Computed values

r2SCAN gives rhodium(IV) fluoride (RhF4) (Fdd2, orthorhombic) (remark: without LO-TO splitting) a highest phonon wavenumber at q = 0 (without LO–TO splitting) of 683 1/cm. r2SCAN predicts that LiUO2(BO3) (P21/c) (remark: without LO-TO splitting) has a highest phonon wavenumber at q = 0 (without LO–TO splitting) of 1400 1/cm. PET-OMat-S (machine-learned potential) gives Au4AgIn (C2/m, monoclinic) (remark: without LO-TO splitting) a highest phonon wavenumber at q = 0 (without LO–TO splitting) of 143 1/cm. PET-OMAD-S (machine-learned potential) predicts that Pb3Sn2Se2Te3 (C2/m, monoclinic) (remark: without LO-TO splitting) has a highest phonon wavenumber at q = 0 (without LO–TO splitting) of 120 1/cm. r2SCAN gives HfSn(PO4)2 (C2/m) (remark: has imaginary modes; without LO-TO splitting) a highest phonon wavenumber at q = 0 (without LO–TO splitting) of 1189 1/cm. r2SCAN+D3(BJ) predicts that AlAsGeSe (P3m1, trigonal) (using the AlAsSiSe cell parameters) (remark: without LO-TO splitting) has a highest phonon wavenumber at q = 0 (without LO–TO splitting) of 430 1/cm. rVV10 predicts that Ga5Al3TeSe7 (P3m1, trigonal) ((0001) plane strained biaxially by -2.25%, remaining dimensions unchanged) (remark: without LO-TO splitting) has a highest phonon wavenumber at q = 0 (without LO–TO splitting) of 446 1/cm. PBEsol+U gives Sr2Ru7O18 (P-1, triclinic) (remark: without LO-TO splitting) a highest phonon wavenumber at q = 0 (without LO–TO splitting) of 772 1/cm. r2SCAN+U predicts that YMnTeO6 (C2/c, monoclinic) (remark: without LO-TO splitting) has a highest phonon wavenumber at q = 0 (without LO–TO splitting) of 754 1/cm. r2SCAN predicts that TiSnF6 (Fm-3m) (remark: has imaginary modes; without LO-TO splitting) has a highest phonon wavenumber at q = 0 (without LO–TO splitting) of 615 1/cm. r2SCAN gives V2Te2O9 (Fdd2) (remark: without LO-TO splitting) a highest phonon wavenumber at q = 0 (without LO–TO splitting) of 1002 1/cm. r2SCAN+D3(BJ) gives 1T-platinum disulphide (P-3m1, trigonal) ((10-10) plane strained biaxially by +3%, remaining dimensions unchanged) (remark: without LO-TO splitting) a highest phonon wavenumber at q = 0 (without LO–TO splitting) of 335 1/cm. Experimentally, PtS2 (P-3m1) has a highest zone-centre phonon of 343 cm⁻¹ (film, Raman). PET-OMat-S (machine-learned potential) predicts that RbNaO (R-3m, rhombohedral) (remark: without LO-TO splitting) has a highest phonon wavenumber at q = 0 (without LO–TO splitting) of 337 1/cm. PET-OMat-S (machine-learned potential) gives ZrNbGa2Sb2 (P4mm) (remark: without LO-TO splitting) a highest phonon wavenumber at q = 0 (without LO–TO splitting) of 207 1/cm. r2SCAN predicts that Ag4Bi2O5 (Pnna, orthorhombic) (remark: without LO-TO splitting) has a highest phonon wavenumber at q = 0 (without LO–TO splitting) of 607 1/cm. PET-OMat-S+D3(BJ) (machine-learned potential) predicts that ZrSn4S4Se6 (P3m1, trigonal) (remark: without LO-TO splitting) has a highest phonon wavenumber at q = 0 (without LO–TO splitting) of 327 1/cm. PET-OMAD-S (machine-learned potential) gives dimagnesium silicide (Mg2Si) (Fm-3m, cubic) (remark: without LO-TO splitting) a highest phonon wavenumber at q = 0 (without LO–TO splitting) of 279 1/cm. Measurements on it find a highest zone-centre phonon of 266.9 cm⁻¹ (300 K, infrared-active TO mode). PET-OMat-S (machine-learned potential) gives gadolinium disilicate (Gd2Si2O7) (C2/m, monoclinic) (at 5 GPa) (remark: without LO-TO splitting) a highest phonon wavenumber at q = 0 (without LO–TO splitting) of 1059 1/cm. r2SCAN gives AgScGeS3 (Cmcm, orthorhombic) (remark: has imaginary modes; without LO-TO splitting) a highest phonon wavenumber at q = 0 (without LO–TO splitting) of 351 1/cm. EAM (force field) predicts that Pd3Ag8 (C2/m, monoclinic) (remark: without LO-TO splitting) has a highest phonon wavenumber at q = 0 (without LO–TO splitting) of 182 1/cm. PBE0 gives Li2MgBr4 (Cmmm) (remark: without LO-TO splitting) a highest phonon wavenumber at q = 0 (without LO–TO splitting) of 335 1/cm. r2SCAN predicts that YbNi2Si2 (I4/mmm, tetragonal) ((100) in-plane biaxial strain of -0.75%) (remark: without LO-TO splitting) has a highest phonon wavenumber at q = 0 (without LO–TO splitting) of 389 1/cm. EAM (force field) gives 2H-metallic silver ((11-20) in-plane biaxial strain of +2%) (remark: without LO-TO splitting) a highest phonon wavenumber at q = 0 (without LO–TO splitting) of 153 1/cm. MACE-MPA-0 (machine-learned potential) gives CoPd5GeSi2 (Amm2) (remark: without LO-TO splitting) a highest phonon wavenumber at q = 0 (without LO–TO splitting) of 366 1/cm. r2SCAN gives AlMo4S8 (F-43m) (remark: without LO-TO splitting) a highest phonon wavenumber at q = 0 (without LO–TO splitting) of 472 1/cm. r2SCAN+U gives MnTiSb2O8 (Cmmm, orthorhombic) (remark: without LO-TO splitting) a highest phonon wavenumber at q = 0 (without LO–TO splitting) of 779 1/cm. r2SCAN gives HgMn3Se3Te (P3m1) (remark: not the ground state; without LO-TO splitting) a highest phonon wavenumber at q = 0 (without LO–TO splitting) of 216 1/cm. r2SCAN gives TiPtAuAg (I-4m2, tetragonal) (remark: without LO-TO splitting) a highest phonon wavenumber at q = 0 (without LO–TO splitting) of 210 1/cm. r2SCAN+rVV10 predicts that Cs2Y2PaSe6 (C2/m) (remark: without LO-TO splitting) has a highest phonon wavenumber at q = 0 (without LO–TO splitting) of 206 1/cm. r2SCAN predicts that Ba2CaGa2O6 (I4/mmm, tetragonal) (remark: has imaginary modes; without LO-TO splitting) has a highest phonon wavenumber at q = 0 (without LO–TO splitting) of 565 1/cm. r2SCAN+rVV10 predicts that Pb3SnTe4 (Pmn21, orthorhombic) (remark: has imaginary modes; without LO-TO splitting) has a highest phonon wavenumber at q = 0 (without LO–TO splitting) of 137 1/cm. As measured, Sn0.25Pb0.75Te (alloy, Fm-3m) has a highest zone-centre phonon of 35.7 cm⁻¹ (film, 300 K, infrared reflectivity). WC gives Sr3CaBr8 (I4/mmm) (+3% uniaxial strain along [001]) (remark: without LO-TO splitting) a highest phonon wavenumber at q = 0 (without LO–TO splitting) of 167 1/cm.